First-principles data

## černýite (copper cadmium tin sulfide)
GW (G0W0@HSE06) results
theoretical band gap: 0.83 eV
lab value: band gap 1.29 eV (stannite, direct)

## perovskite samarium scandate, using the r²SCAN-relaxed structure
LC-ωPBE results
remark: 4f levels left out
theoretical band gap: 11.81 eV
lab value: SmScO3 (Pnma): band gap 5.55 eV (film, ellipsometry)